Computed values

1. Ge1 Se1 Sn1 Te1 (Pm), nanosheet, layer number N = 1: rev-vdW-DF2 (remark: doubtful) cleavage energy 0.5 J/m2
2. As2 Ni2 Sr1 Ti1 (R3m): DFT (PBE) calculated E_g 0.0 eV
3. I2 O5 (P2₁/c): r2SCAN+rVV10 formation energy -0.3 eV/atom [measured: formation enthalpy = -158.1 kJ/mol, or -0.2341 eV/atom]
4. Ti₂CIn MAX phase: PW91+SOC calculated E_g 0.0 eV [measured: band gap = 0 eV (a metal, no gap)]
5. Ca1 Rb1 Sb1 (P4/nmm), gap: HSE06: the Bethe-Salpeter equation (on r2SCAN's bands, from HSE06's gap) first bright exciton energy (based on the HSE06 gap) 2.09 eV
6. hexacelsian (BaAl₂Si₂O₈) (P3̄): DFT (r2SCAN) formation energy -3.3 eV/atom [measured: BaAl2Si2O8 (phase not stated): formation enthalpy = -4222.1 kJ/mol, or -3.3661 eV/atom (298 K)]
7. PbO-type FeSe: r2SCAN linear response, Monte Carlo linear-response Néel temperature T_N 244 K
8. C3 Cd1 N3 Na1 S3 (P6₃/m): DD-r2SCANH with spin-orbit coupling calculated E_g 6.8 eV
9. Cu5 Pd1 (P6̄m2): DFT (PBE) magnetization M 0.0 μB per atom
10. Co1 Mn1 O6 Sr1 Y1 (P1̄): r2SCAN+U magnetization M 0.7 μB per atom
11. Ge4 In1 Ni2 Tm4 (C2/m): DFT (PBEsol) ΔE(f → empty bands) in the Hubbard-I limit 4.8 eV
12. brownmillerite Ca₂MnGaO₅ (Ima2): r2SCAN+U+rVV10 formation energy -2.7 eV/atom
13. S2 W1 (P6₃/mmc), nanosheet, 2L: PET-MAD-S 1.6+D3(BJ) (machine-learned potential) cleavage energy 0.5 J/m2
14. D022 TaPd₃ (I4/mmm): DFT (r2SCAN) formation energy -0.5 eV/atom [measured: formation enthalpy = -144.4 kJ/mol, or -0.3742 eV/atom (direct synthesis calorimetry at 1473 K)]
15. SrCoGe2O6 (C2/c): PBEsol+DMFT at 600 K magnetic-ion character at the poorer band edge in DMFT, set to 0 if gapless or if a wide band determines the gap 6 %, site-averaged persistent magnetic moment μ_Co in DMFT 2.9 Bohr magnetons
16. MoMn3B4 (Pm): DFT (r2SCAN) magnetization M 0.9 μB per atom
17. InGaSe2, sheet, two layers, parallel, Se over Se: PBE+D3(BJ) interlayer binding energy of the bilayer 0.194 J/m2
18. H1 Ni1 (Pm3̄m): DFT (r2SCAN) ρ 7.01 g cm⁻³, decomposition energy (negative if stable) 57 meV/atom, crystal binding energy relative to isolated atoms 3.45 eV/atom, density of states at the Fermi level 0.46 per eV per atom
19. LiScS2 (P2/m): DFT (r2SCAN) volume 18 Å^3/atom
20. In1 Se1, nanosheet, biaxially strained in plane by +2%: DFT (r2SCAN) frequency of the lowest Γ-point optical mode (negative values denote imaginary frequencies) 67.43 cm^-1
21. Li1 Rh1 S1 Se1 (P3m1), temperature: 300, bands: hse06, carriers: holes, doping: 19: AMSET without the carriers' screening of phonons (r2SCAN's bands fitted to HSE06's, without spin-orbit coupling) hole mobility at room temperature (AMSET) 45 cm²/(V s), hole mobility μ_h at room temperature along the second-highest-mobility axis (AMSET) 51 cm²/(V s), relative contribution of polar optical phonons to hole scattering in the pure crystal at room temperature 82 %, hole POP scattering rate at room temperature (undoped crystal) 31.7 per ps, μ_p from AMSET at room temperature and 10¹⁹ holes/cm³ 27 cm²/(V s), σ (p = 10¹⁹ cm⁻³, 300 K, AMSET) 44 S/cm
22. As1 In4 P2 Sb1 (Pmm2): DFT (PBEsol) calculated E_g 0.0 eV
23. TiSi2O6 (I4/mmm): DFT (r2SCAN) formation energy -3.1 eV/atom
24. As1 Nb1 Si1 (P4/nmm), -3.6% biaxial strain parallel to (001): DFT (PBEsol) (remark: doubtful: the k-mesh, or the interpolation on it, may be too coarse) phonon-induced electrical resistivity parallel to the basal plane at room temperature 24.02 micro-ohm cm, phonon contribution to the c-axis resistivity at room temperature 39.82 micro-ohm cm, EPC constant λ 0.149, average distance an electron travels between collisions at room temperature 19.15 nm [measured: unstrained As1 Nb1 Si1 (P4/nmm): resistivity = 410 μΩ cm (300 K)]